Calculated properties

| crystal | space group | experiment | theory | result |
|---|---|---|---|---|
| cesium tellurium iodide | Fm-3m | - | DFT (r2SCAN) | shear modulus 6 GPa; Young's modulus 14 GPa |
| YCI | C2/m | - | r2SCAN+D4 | shear modulus 15 GPa; Young's modulus 37 GPa |
| Zr5CuBi3 | P63/mcm | - | DFT (r2SCAN) | shear modulus 62 GPa; Young's modulus 158 GPa |
| RhIrCuSi | F-43m | - | DFT (r2SCAN) | shear modulus 94.0 GPa; Young's modulus 253 GPa; Poisson ratio 0.34; density 12.8 g/cm³; hydrostatic bulk modulus 269 GPa; universal anisotropy index 0.05 |
| SrBi2 | P21/m | - | DFT (r2SCAN) | shear modulus 17 GPa; Young's modulus 44 GPa |
| V2Te3 | P-1 | - | DFT (r2SCAN) | shear modulus 31.6 GPa; Young's modulus 78.2 GPa; Poisson ratio 0.24; density 6.37 g/cm³; hydrostatic bulk modulus 49.8 GPa |
| TaMo7 | Immm | - | DFT (r2SCAN) | shear modulus 121 GPa; Young's modulus 314 GPa; Poisson ratio 0.30; density 11.1 g/cm³; hydrostatic bulk modulus 265 GPa; universal anisotropy index 0.27 |
| C8H24Cl2N2O | C2/c | - | r2SCAN+rVV10 | shear modulus 5.0 GPa; Young's modulus 13.4 GPa; Poisson ratio 0.35; density 1.26 g/cm³; hydrostatic bulk modulus 13.9 GPa; universal anisotropy index 5.0 |
| LaAg10Al2 | Fmmm | - | DFT (r2SCAN) | shear modulus 24 GPa; Young's modulus 68 GPa |
| VP5O15 | P21/m | - | r2SCAN+rVV10 | shear modulus 15.7 GPa; Young's modulus 39.5 GPa; Poisson ratio 0.26; density 2.59 g/cm³; hydrostatic bulk modulus 23.4 GPa; universal anisotropy index 4.1 |
| tantalum(V) nitride | Cmcm | density 9.85 g/cm³ | DFT (r2SCAN) | shear modulus 109 GPa; Young's modulus 286 GPa; Poisson ratio 0.32; density 9.95 g/cm³; hydrostatic bulk modulus 259 GPa; universal anisotropy index 0.48 |
| SrCu2AlSi | Imm2 | - | DFT (r2SCAN) | shear modulus 45.8 GPa; Young's modulus 115 GPa; Poisson ratio 0.26; density 4.92 g/cm³; hydrostatic bulk modulus 79.5 GPa; universal anisotropy index 0.39 |
| Ca4LaIr | I4/m | - | DFT (PBEsol) | shear modulus 15 GPa; Young's modulus 37 GPa |
| chromia | Ia-3 | Cr2O3 (R-3c): Young's modulus 276 GPa (possibly elevated), Poisson's ratio 0.266 (isotropic average of measured elastic constants); Cr2O3 (eskolaite, R-3c): density 5.21 g/cm³ (298 K), bulk modulus 234 GPa (single crystal, 298 K, adiabatic); Cr2O3 (α-Al2O3 type (trigonal), R-3c): shear modulus 123.2 GPa (single crystal, 293 K, Hill average, ultrasonic pulse) | r2SCAN+U | shear modulus 116 GPa; Young's modulus 296 GPa; Poisson ratio 0.28; density 5.03 g/cm³; hydrostatic bulk modulus 219 GPa; universal anisotropy index 0.07 |
| Ca3Pt3Ga8 | C2/m | - | DFT (r2SCAN) | shear modulus 36.8 GPa; Young's modulus 97.3 GPa; Poisson ratio 0.32; density 8.16 g/cm³; hydrostatic bulk modulus 90.0 GPa; universal anisotropy index 0.81 |
| η-diiron carbide | - | Fe2C (phase not stated): density 7.16 g/cm³ (X-ray density) | DFT (r2SCAN) | shear modulus 107 GPa; Young's modulus 279 GPa; Poisson ratio 0.30; density 7.24 g/cm³; hydrostatic bulk modulus 238 GPa; universal anisotropy index 0.17 |